Calculated properties

Formula & Space group & System & Theory & Result & measured \\
\hline
chalcopyrite Ga$_{0.5}$Al$_{0.5}$N & - & missing Ga atom, in the growth that favours it most & r2SCAN with HSE06 band edges & formation energy with Fermi level at valence band top (charge +3) 5.31 eV; formation energy with Fermi level at valence band top (charge +2) 6.46 eV; formation energy with Fermi level at valence band top (charge -2) 11.53 eV; formation energy with Fermi level at valence band top (charge -3) 14.69 eV & - \\
tetragonal Ca$_{2}$Rh$_{4}$Ga$_{3}$Ge & P$\bar{4}$m2, tetragonal & - & r²SCAN & bulk modulus 117 GPa & - \\
hexagonal RbKNaP & P6$_{3}$mc, hexagonal & - & HSE & calculated smallest direct gap 0.883 eV; hole mass (harmonic mean over directions) 0.984 m_e & - \\
Mg2SnF6 & P-31m & holes & HSE06 + SOC & Seebeck coefficient at 900 K (doping 1e+18 per cm³) 761 μV/K; Seebeck coefficient at 900 K (doping 1e+19 per cm³) 563 μV/K; Seebeck coefficient at 900 K (doping 1e+20 per cm³) 366 μV/K; Seebeck coefficient at 900 K (doping 1e+21 per cm³) 182 μV/K & - \\
cubic YVO$_{3}$ & Pm$\bar{3}$m, cubic & - & GGA-PBEsol & density 5.821 g/cm³; mean distance to the nearest neighbour 2.041 Å; lattice constant a 3.770 Å; mean distance from the Y site to its 12 nearest neighbours 2.666 Å & - \\
Ti3Ge & I-4 & - & r²SCAN & mean phonon frequency (Ti) 205 cm-1; mean phonon frequency (Ge) 188 cm-1 & - \\
monoclinic Sr$_{2}$Si$_{5}$N$_{8}$ & Cc, monoclinic & - & HSE & calculated band gap 4.56 eV & Sr2Si5N8 (orthorhombic, Pmn21): band gap = 4.68 eV (powder, diffuse reflection spectroscopy) \\
orthorhombic FeBrCl$_{2}$ & Imma, orthorhombic & - & r2SCAN+U+rVV10 & energy above hull 67 meV/atom; density 3.30 g/cm³ & - \\